Simulation summary

CdTc₂O₈ (space group P3̄m1, no. 164) | HSE06 hybrid DFT | calculated band gap: 4.92 eV
BaTl₂H₂ (space group P3̄m1, no. 164) | r2SCAN meta-GGA | calculated band gap: 0.00 eV
KPd₂Br₅ (space group Fdd2, no. 43) | r²SCAN+rVV10 | calculated band gap: 1.01 eV
Ni₃OsAl₄ (space group Im3̄m, no. 229) | rSCAN | calculated band gap: 0.00 eV
Na2CrO4-type LiCoPO₄ | r²SCANh | calculated band gap: 3.39 eV; vs lab value: LiCoPO4 (Pnma): optical gap 4.6 eV (powder, main absorption edge in diffuse reflectance)
Mg₅CdSn₃ (space group P3m1, no. 156) | r2SCAN meta-GGA | calculated band gap: 0.00 eV
marcasite-type FeSe₂ | DFT-LDA | calculated band gap: 0.28 eV; vs lab value: band gap 0.9 eV
K₂SeBr₆ (space group Fm3̄m, no. 225), at 3 GPa | DFT-LDA | calculated band gap: 1.03 eV